Calculated properties

We ran r2SCAN+rVV10 on I4/mmm In(001) on I4/mcm TiSb2(101) and found that its separation work is 1.26 J/m^2, its shortest nearest-neighbor distance across the interface is 2.88 Å and its junction contact potential is -0.202 eV. We ran HSE06 + spin-orbit coupling on hole transport in orthorhombic CsPbBr3 and found that its Seebeck coefficient (1e+18 cm⁻³ doping, 300 K) is 637 uV/K, its Seebeck coefficient (1e+19 cm⁻³ doping, 300 K) is 440 uV/K, its Seebeck coefficient (1e+20 cm⁻³ doping, 300 K) is 251 uV/K and its Seebeck coefficient (1e+21 cm⁻³ doping, 300 K) is 102 uV/K. When tetragonal Ba2MnTaO6 [P42/mmc] is calculated with r²SCAN, the rigidity modulus is 79 GPa and the elastic modulus is 203 GPa. We ran HSE06+D3 on trigonal Se [P3121] (-2.25% biaxial strain parallel to (10-10)) (remark: without LO-TO splitting) and found that its highest-frequency Γ mode without LO–TO splitting is 268 cm⁻¹. Measurements on unstrained Se (chain-structured selenium, P3121) find a highest zone-centre phonon of 236 cm⁻¹ (powder, Raman spectroscopy). When orthorhombic Sr3Pt4As4 [Pmmm] is calculated with r²SCAN, the average volume per atom is 21.6 Å^3/atom. We ran r2SCAN+rVV10 on orthorhombic K4Au2SbP [Amm2] and found that its valence-band separation Ev1 − Ev2 is 0.66 eV. When monoclinic C14H14Cl2N2O4Pt [C2/c] (under an applied pressure of 6 GPa) is calculated with rVV10, the theoretical minimum direct band gap is 2.064 eV. We ran HSE06 on Sn diffusing interstitially in zinc-blende BAs [F-43m] (q = 0) and found that its Em (3D) is 2.85 eV. We ran r²SCAN on tetragonal Pd6ZnIn [P4/mmm] and found that its D(EF) is 0.90 per eV per atom. When cubic Mg3ZnN [Pm-3m] is calculated with SevenNet-0 (machine-learned potential), the wavenumber of the lowest-lying optical phonon at the Brillouin zone centre (negative if imaginary) is 77.13 cm⁻¹. We ran a dielectric-dependent hybrid + spin-orbit coupling on the PbTiO3/CaSn0.75Hf0.25O3 heterojunction, (001) orientation, at the in-plane lattice constant of SrTiO3 (remark: this method failed a lab check: barrier for electrons) and found that its conduction band offset ΔEc (positive if lower in PbTiO3) is 1.674 eV. When Sc2SnN [R-3m] is calculated with r²SCAN, the per-atom electron population of the occupied Sc(3d) states is 1.7, the occupied Sc 3d band center relative to the Fermi level is -2.68 eV, the per-atom electron population of the occupied Sn(5s) states is 1.5, the occupied Sn 5s band center relative to the Fermi level is -7.54 eV, the per-atom electron population of the occupied Sn(5p) states is 2.9 and the occupied Sn 5p band center relative to the Fermi level is -2.96 eV.